{"compound": "GaV3C2", "space_group": "P6_3/mmc", "method": "r²SCAN", "crystallographic density Dx [g cm⁻³]": 6.31, "formation energy ΔEcp relative to the most competing phases [meV atom⁻¹]": -4, "cohesive energy [eV per atom]": 5.95, "DOS at EF [per eV per atom]": 0.57}
{"compound": "GaAcO3", "space_group": "Pm-3m", "method": "HSE06", "volume per atom [Å^3/atom]": 12.2}
{"compound": "Ga7As5Se2I2", "space_group": "Imm2", "method": "r2SCAN+rVV10", "electron band mass [m_e]": 0.14}
{"compound": "NiCo2Ta", "space_group": "Ama2", "method": "r²SCAN", "crystallographic density Dx [g cm⁻³]": 12.39, "formation energy ΔEcp relative to the most competing phases [meV atom⁻¹]": 2, "cohesive energy [eV per atom]": 5.70, "DOS at EF [per eV per atom]": 0.50}
{"compound": "perovskite HfCaO3", "system": "H interstitial", "method": "r²SCAN", "single-atom hydrogen binding energy in the host [eV]": -2.95, "change in cell volume induced by one extra hydrogen atom [Å³]": 3.0, "change in total magnetization of the cell upon insertion of one H atom [Bohr magnetons]": 1}
{"compound": "hexagonal NbB2", "method": "RPBE", "D(E) averaged from about 0.4 eV below to about 0.4 eV above EF [states/eV per atom]": 0.329}
{"compound": "HgPd2Te", "space_group": "Fm-3m", "method": "r2SCAN+rVV10", "ΔEf [eV per atom]": -0.12}
{"compound": "BaIBr2", "space_group": "P-1", "method": "r2SCAN+rVV10", "crystallographic density Dx [g cm⁻³]": 4.30, "cohesive energy [eV per atom]": 3.51}
{"compound": "MoSeTe", "space_group": "R3m", "system": "atomically thin sheet, 4 layers", "method": "PBE+D3(BJ)", "energy of cleavage [J/m2]": 0.68}
{"compound": "brownmillerite Al2Ca2O5", "method": "r²SCAN", "ΔEf [eV per atom]": -3.31, "measured": "Al2Ca2O5 (phase not stated): formation enthalpy = -704 kcal/mol (298 K)"}
{"compound": "Mn2Ir4ZnGa", "space_group": "R-3m", "system": "double counting: fixed, kelvin: 600", "method": "PBEsol+DMFT at 600 K with a fixed double counting", "magnetic-ion contribution to the states at the poorer edge of the DMFT gap (0 if there is no gap or a wide band sets it) [%]": 0.0}
{"compound": "wurtzite SiC", "system": "+2% biaxial strain in the (0001) plane", "method": "PBEsol+D3(BJ)", "ΔE vs. the undeformed cell [meV atom⁻¹]": 15.16, "mean in-plane normal stress in the tension-positive convention [GPa]": 11.37}
{"compound": "CuCs2Cl4", "space_group": "Pnma", "method": "r2SCAN+rVV10", "remark": "the magnetic order is undecided", "largest atom-resolved magnetic moment [Bohr magnetons]": 0.58, "μ0M [T]": 0.00, "energy of the lowest non-ferromagnetic order relative to the ferromagnetic state [meV per magnetic atom]": -1, "measured": "CuCs2Cl4 (tetragonal layered, I4/mmm): saturation moment per atom = 0.1557 μB (in the basal plane, 2 K, SQUID magnetization)"}
{"compound": "crystal of CuScO2 with magnesium doping of 10^17.5 per cm³, thermally annealed at 450 °C following 450 °C growth at anion share 0.4 and copper share 1 under hydrogen at 10^0 bar", "method": "HSE06 defect energies in mass-action equilibrium", "remark": "hydrogen from H2 or its compound with the anion, whichever gives it the lower chemical potential", "log₁₀ of the valence-band hole concentration in cm⁻³": 16.99, "log10(compensating charge concentration [cm^-3])": 12.45, "solute supersaturation Δμ [eV]": -0.0709}
{"compound": "Pb3InSe3Cl", "space_group": "R3m", "method": "r2SCAN with spin-orbit coupling", "electronic band gap Eg at the r²SCAN+SOC level [eV]": 0.11}
{"compound": "Mg2Co3Al2", "space_group": "I4/mmm", "method": "r²SCAN", "ΔEf [eV per atom]": -0.21}